Within r²SCAN, luzonite-type Ga0.75Al0.25As is found to have a direction-averaged coefficient of linear thermal expansion (CLTE) at room temperature of 6.0 ×10⁻⁶ K⁻¹, an average linear CTE (300–1000 K) of 6.6 ×10⁻⁶ K⁻¹, a coefficient of thermal expansion at room temperature in the full quasiharmonic approximation of 6.2 ×10⁻⁶ K⁻¹, a mode-averaged Grüneisen parameter ⟨γ⟩ at room temperature of 0.78, a (∂P/∂T)_V at room temperature of 1.3 MPa/K and a zero-point volume expansion of 0.39 % of volume.
Ba3SiO5 in I4/mcm was studied in r²SCAN, where its direction-averaged coefficient of linear thermal expansion (CLTE) at room temperature equals 18.3 ×10⁻⁶ K⁻¹, its mode-averaged Grüneisen parameter ⟨γ⟩ at room temperature equals 2.23, its (∂P/∂T)_V at room temperature equals 4.4 MPa/K, its zero-point volume expansion equals 0.68 % of volume, its mean atomic volume V_at (T = 300 K) equals 17.01 Å3/atom and its crystal density (300 K) equals 5.64 g/cm³. In experiments on it, the volume is 16.62 Å³/atom (diffraction).
Within r²SCAN, B1 ScN is found to have a direction-averaged coefficient of linear thermal expansion (CLTE) at room temperature of 7.9 ×10⁻⁶ K⁻¹, an average linear CTE (300–1000 K) of 9.4 ×10⁻⁶ K⁻¹, a coefficient of thermal expansion at room temperature in the full quasiharmonic approximation of 8.2 ×10⁻⁶ K⁻¹, a mode-averaged Grüneisen parameter ⟨γ⟩ at room temperature of 1.81, a (∂P/∂T)_V at room temperature of 5.0 MPa/K and a zero-point volume expansion of 0.75 % of volume. When it is measured, the linear thermal expansion coefficient is 8.4 10⁻⁶/K (face-centred cubic, 293 to 1343 K).